W₇Te₁₂S₁₄ (P3) by HSE06 => computed min. direct gap 1.19 eV
PtTeSe on MoTeS by r2SCAN+rVV10 => areal binding energy 16.5 meV Å⁻², interfacial distance 3.31 angstrom, dipole-induced potential step at the interface -0.0398 eV
K₃Yb(BO₃)₂ (Pnnm) by HSE06 => computed min. direct gap 4.18 eV
LaSbTe (Pnma) by r2SCAN+rVV10 => computed min. direct gap 0.66 eV, computed band gap in the presence of spin-orbit coupling 0.29 eV
La2FeAlO6 (R-3), at 600 K by r2SCAN+U => cubic anharmonic force as a percentage of the harmonic force at classical thermal displacements 18, percentage share of four-phonon interactions in the scattering of heat-conducting phonons 24, percent of lattice heat conduction due to interband phonon tunneling 34
LaScRu (P4/nmm) by r2SCAN => minimum La–Ru interatomic distance 2.43 angstrom, minimum Sc–Ru interatomic distance 2.79 angstrom
CrCo4 (I4/m) by rVV10 (remark: doubtful) => total magnetic moment per atom 0.8 Bohr magnetons per atom
Cs₂NiAl₄Si₂ (P3̄m1) by r2SCAN+rVV10 => crystal density 3.27 g/cm³, E_compound − E_competing phases 113 meV/atom, E_coh per atom 3.61 eV/atom, electronic density of states at the Fermi level N(E_F) 0.39 per eV per atom
SeO3 (Pnna) by PBEsol (remark: doubtful) => low-frequency dielectric constant 16
ZnCoCr₄O₈ (F4̄3m) by r2SCAN+U => B/G ratio 2.56, v_l 7.56 km/s, sound velocity v_T (shear mode) 3.83 km/s, average sound speed v_avg 4.30 km/s, characteristic Debye temperature Θ 587 K, minimum lattice thermal conductivity κ_min 1.8 W/mK
L12 Pt₃Ag, +0.8% biaxial strain in the (001) plane by PBEsol => frequency of the lowest Γ-point optical mode (negative values denote imaginary frequencies) 119.3 cm^-1
CuAu₂ (C2/m) by r2SCAN => ε′(633 nm) -9.4, ε_2 at 633 nm 7.0
K₂TiSi₃O₉ (R3) by r2SCAN => ΔE_f -3.0 eV/atom; vs experiment: K2TiSi3O9 (wadeite, P63/m): formation enthalpy -4395.1 kJ/mol (298 K, drop-solution calorimetry)
HfZrCu₂Ga₂ (P6̄m2) by r2SCAN => interband imaginary permittivity ε″ at 0.5 eV 29, interband imaginary permittivity ε″ at 0.75 eV 37, interband imaginary permittivity ε″ at 1 eV 21, interband imaginary permittivity ε″ at 1.25 eV 28, interband imaginary permittivity ε″ at 1.5 eV 35, interband imaginary permittivity ε″ at 2 eV 18
half-Heusler HfPdSn (F-43m) by HSE06 => computed energy gap 0.6 eV
Pd12Al3Sb (P4/mmm) by r2SCAN => orbital-resolved DOS at E_F for Pd 4d (eV⁻¹ per Pd atom) 0.65, orbital-resolved DOS at E_F for Al 3p (eV⁻¹ per Al atom) 0.17, orbital-resolved DOS at E_F for Sb 5s (eV⁻¹ per Sb atom) 0.031, orbital-resolved DOS at E_F for Sb 5p (eV⁻¹ per Sb atom) 0.27
Ca₅Au₆Zn (Immm) by r2SCAN => V_zz at the Zn nucleus -1.67 ×10²¹ V/m², electric field gradient asymmetry η at the zinc nucleus 0.17, abs(C_Q) for Zn 4.93 MHz, max. NQR freq. (Zn) 1.47 MHz
K₃H₅P₄O₁₄ (C2/c) by r2SCAN => conduction-band density-of-states effective mass 0.53 mₑ, CB effective density of states at 300 K 9.6e+18 cm⁻³, gap to the next-higher conduction band 1.83 eV, hole mass 14 mₑ, effective hole mass for density of states calculations 12 mₑ, valence band effective density of states N_v at 300 K 1.1e+21 cm⁻³
tetragonal Mo2B (I4/mcm), -1.5% biaxial strain in the (100) plane by r2SCAN => mean atomic volume 12 Å³ per atom; vs experiment: unstrained Mo2B (I4/mcm): volume 12.15 Å³/atom (diffraction)
Sc₄Ru₂PdIn (R3̄m) by r2SCAN => Bader partial charge averaged over Sc sites 1.52 e, Bader partial charge averaged over Ru sites -1.80 e, Bader partial charge averaged over Pd sites -1.57 e, Bader partial charge averaged over In sites -0.89 e
InP0.489As0.511 (F-43m), random alloy by r2SCAN+rVV10 => ΔE_f -0.4 eV/atom
VCoGe (P63mc) by PBEsol (remark: without LO-TO splitting) => ω_max(Γ) 316 cm^-1
Ag₃Al₅ (Cmm2) by PBEsol => frequency of the lowest Γ-point optical mode (negative values denote imaginary frequencies) 63.73 cm^-1, λ_e-ph 0.426, electronic MFP λ_e (T = 300 K) 11.36 nm
Se2F (P1) by r2SCAN+rVV10 => selenium 4p occupation number per atom 3.5, occupied Se 4p band center relative to the valence band maximum -3.63 eV, fluorine 2p occupation number per atom 5.5, occupied F 2p band center relative to the valence band maximum -4.68 eV
Cd₂GeSiP₄ (I4̄) by r2SCAN => total magnetic moment per atom 0.0 Bohr magnetons per atom
Ca2YbCu2O4Br2 (I4/mmm) by r2SCAN+U+rVV10 => N(E_F) with SOC 0.53 per eV per atom
EuCdGeSe₄ (Ama2) by PBEsol => ΔE_f -0.9 eV/atom
Sr₂PdAg₃Ga₄ (P4̄m2) by r2SCAN => unscreened Drude plasma energy 5.39 eV, minimum unscreened ħω_p over polarizations 3.68 eV, position of the lowest plasmon resonance 11.67 eV, plasmonic figure of merit −ε′/ε″ at 633 nm 1.4, percentage of solar radiation absorbed by an opaque slab 26 %, VLT (10 nm film) 38 %
ErCu₂Si₂ (I4/mmm) by r2SCAN => plasma energy ħω_p 4.90 eV, root mean square (RMS) electron velocity on the Fermi surface 7.82 ×10⁵ m/s, ρλ 17.0 ×10⁻¹⁶ Ω m², ω_p,min 4.63 eV, ħω_p (max) 5.02 eV, resistivity–mean free path product along the best axis 16.0 ×10⁻¹⁶ Ω m²
CaMn₂F₁₀ (C2) by r2SCAN+U => convex hull distance ΔE_hull 52 meV/atom, crystal density 3.01 g/cm³
Ta2CrCo3 (R-3m) by r2SCAN => V_zz at the Ta nucleus -2.87 ×10²¹ V/m², electric field gradient asymmetry η at the tantalum nucleus 0.00, abs(C_Q) for Ta 220 MHz, max. NQR freq. (Ta) 47.1 MHz, V_zz at the Cr nucleus -1.85 ×10²¹ V/m², electric field gradient asymmetry η at the chromium nucleus 0.00
Sr₂SnSe₃ (C2/c) by r2SCAN+rVV10 => minimum Sn–Se interatomic distance 2.79 angstrom, minimum Sr–Se interatomic distance 3.10 angstrom